Calculated properties

A15 Nb3Sb, -2.4% uniaxial strain along [001]; PBEsol; atomic volume 17.7 Å^3/atom; vs observed: unstrained Nb3Sb (Pm-3n): volume = 18.19 Å³/atom (diffraction)
cubic Na4Pd7As6 in No. 229; r²SCAN; mass per unit volume 7.25 g/cm^3; cohesive energy Ec 3.45 eV atom⁻¹; DOS at the Fermi level 0.36 per eV per atom
hexagonal YbCu2 in No. 194; r²SCAN; mass per unit volume 10.22 g/cm^3; decomposition energy (negative if stable) 8 meV atom⁻¹; cohesive energy Ec 3.48 eV atom⁻¹; DOS at the Fermi level 0.63 per eV per atom
KSbSe2 in C2/c; HSE06; calculated electronic band gap 1.90 eV